DFT results

## monoclinic HfO2, (010) in-plane biaxial strain of -1%
HSE06+BSE results
refractive index at 589 nm including excitonic effects: 2.229
observed: HfO2 (monoclinic, P21/c): refractive index = 2.03 (film, at 550 nm, spectroscopic ellipsometry)

## Mg5ZnO6 [P4/mmm]
HSE06+BSE results
refractive index at 589 nm including excitonic effects: 1.863

## ordered MgGa0.5Al1.5O4 [R3m], (10-10) biaxial strain, ε∥ = +2.4%, ε⊥ = 0
G0W0+BSE results
refractive index at 589 nm including excitonic effects: 1.788

## Li2PtH6 [Fm-3m], uniaxial [110] strain of +1%
HSE06+BSE results
refractive index at 589 nm including excitonic effects: 2.256

## Zn2Al3InO8 [R-3m]
HSE06+BSE results
refractive index at 589 nm including excitonic effects: 1.897

## B1 AlN, (001) in-plane biaxial strain of +2.4%
HSE06+BSE results
refractive index at 589 nm including excitonic effects: 2.392
observed: unstrained AlN (P63mc): refractive index = 2.15 (at 413.3 nm)

## Ba2ScO3Cl [P4/nmm]
HSE06+BSE results
refractive index at 589 nm including excitonic effects: 2.056